First-principles data

compound  space group  system  method  remark  result  experiment
U3Tl2Po6  C2/m  -  r2SCAN+rVV10  -  volume 39.5 Å³/atom  -
NpAl₃  Pm-3m  -  LDA (VWN)  not the ground state  density of states within about 0.2 eV of the Fermi level 1.967 states/eV per atom; mean Fermi velocity 1.173 10⁵ m/s; spin polarisation near the Fermi level 74.50 %; largest spin moment on one atom 3.326 μB  ordered moment = 1.3 μB (polycrystal, for Np, neutron diffraction and 237Np Mössbauer spectroscopy)
Sr₃PbS₄  Pm-3m  -  LDA (VWN)  doubtful: it includes the strain energy of another functional's geometry  energy of mixing from PbS and SrS in the Fm-3m structure -11.62 meV/atom  -
Pd₈In₂Se  P4/mmm  -  DFT-r2SCAN  -  highest mode slope 4.0 cm-1/GPa; highest mode Gruneisen parameter 2.91; least Gruneisen parameter of modes from 50 cm-1 2.1; bulk modulus 151 GPa  -
OsCu₅  Cmmm  same cell size and shape as OsPt₅  DFT-r2SCAN  -  lowest optical phonon at the zone centre (negative if imaginary) 84.00 cm⁻¹  -
C₂₀S₂F₁₄  C2/m  -  r2SCAN+rVV10  -  hole mass (along a) 4.6 m_e; hole mass (along b) 5.2 m_e  -
beta-lutetium orthoborate  -  -  MS1  -  formation energy -3.18 eV/atom  -
Mg₂Cu₃  Cmce  -  DFT-r2SCAN  -  interband ε2 (0.5 eV) 82; interband ε2 (0.75 eV) 68; interband ε2 (1 eV) 42; interband ε2 (1.25 eV) 22; interband ε2 (1.5 eV) 16; interband ε2 (2 eV) 7.0  -
CsAg₃Se₂  C2/m  hole carriers  HSE06 + spin-orbit coupling  -  highest power factor over relaxation time (300 K) 9.8 ×10¹⁰ W/(m K² s); highest power factor over relaxation time (600 K) 18 ×10¹⁰ W/(m K² s)  -
InVO(PO₄)  P-1  -  r2SCAN+U  -  highest phonon frequency 1145 cm-1; highest longitudinal phonon frequency at gamma 1138 cm-1; mean phonon frequency 450 cm-1; Debye temperature of the mean phonon frequency 863 K; widest phonon gap 311 cm-1; zero point energy 83.6 meV/atom  -
KAg₉Zn₂  I4₁/amd  (112) slab  DFT-r2SCAN  -  surface energy 0.82 J/m2  -
ZrFeGe2  P4/nmm  -  DFT-r2SCAN  -  mean field temperature 1500 K; Curie Weiss temperature 1500 K  -
La3Mg3Pt2Au  P-62m  -  DFT-r2SCAN  -  quadrupole coupling size (Mg) 2.74 MHz; highest NQR line (Mg) 0.770 MHz  -
SrMg₂BiSb  P3m1  121Sb Mössbauer spectrum  r2SCAN+rVV10  -  isomer shift against InSb (Sb) 1.54 mm/s; quadrupole coupling (Sb) 0.39 mm/s; field gradient Vzz (Sb) -0.89 ×10²¹ V/m²; field gradient's asymmetry (Sb) 0.00  -
CaNi2(P2O7)2  P1  -  r2SCAN+U  -  bulk over shear modulus 1.79; longitudinal sound speed 5.93 km/s; transverse sound speed 3.35 km/s; mean sound speed 3.73 km/s; Debye temperature 488 K; minimum lattice thermal conductivity 1.4 W/(m K)  -
Ta₂CrMn₈Al  Cm  -  DFT-r2SCAN  -  field gradient Vzz (Cr) 1.48 ×10²¹ V/m²; field gradient's asymmetry (Cr) 0.26; quadrupole coupling size (Cr) 5.36 MHz; highest NQR line (Cr) 2.71 MHz; field gradient Vzz (Al) -0.83 ×10²¹ V/m²; field gradient's asymmetry (Al) 0.23  -
ZnSe/Hg0.3125Zn0.6875S0.5625Se0.4375 on GaAs(110)  -  -  HSE06 + spin-orbit coupling  -  electron barrier from the first layer into the second -0.668 eV; hole barrier from the first layer into the second 0.004 eV; calculated first layer's gap 2.318 eV; calculated second layer's gap 1.654 eV  -
Zr₂FeSi₂  C2/m  -  DFT-r2SCAN  -  shortest distance from Si to its first shell of neighbours 2.243 Å; longest distance from Si to its first shell of neighbours 2.889 Å  -
ZnGaVO₄  C2/m  -  DFT-HSE06  -  electronic permittivity 4.02; refractive index 2.01; birefringence 0.081; reflectance below the gap 0.112; electronic polarisability 8.83 Å³ per formula unit  -
K₂NaMnCl₆  I4/m  -  DFT-HSE06  -  calculated least direct gap 2.00 eV  -
CdZn2BiSb  P-3m1  -0.5% biaxial strain in the (0001) plane  PET-OMAD-S (machine-learned potential)  -  volume 24.2 Å³/atom  -
ZrMn₄Ge₆  Fmm2  -  DFT-r2SCAN  -  field gradient Vzz (Zr) 8.19 ×10²¹ V/m²; field gradient's asymmetry (Zr) 0.62; quadrupole coupling size (Zr) 34.9 MHz; highest NQR line (Zr) 9.82 MHz  -
C₁₆H₃₉NaO₆Si₃  R3  -  DFT-HSE06  -  calculated band gap 4.80 eV  -
LaAg₂Si₂  I4/mmm  -  DFT-PBEsol  -  density of states within about 0.4 eV of the Fermi level 0.269 states/eV per atom  -